Computed values

According to GGA-PBEsol, YIrH3 [#221] has a cell volume per atom of 9.7 Å³ per atom.
As measured, Gd2OS2 (P21/c) has a volume of 19.89 Å³/atom (293 K, diffraction). At the r²SCAN level, Gd2OS2 [#14] shows a cell volume per atom of 20.0 Å³ per atom.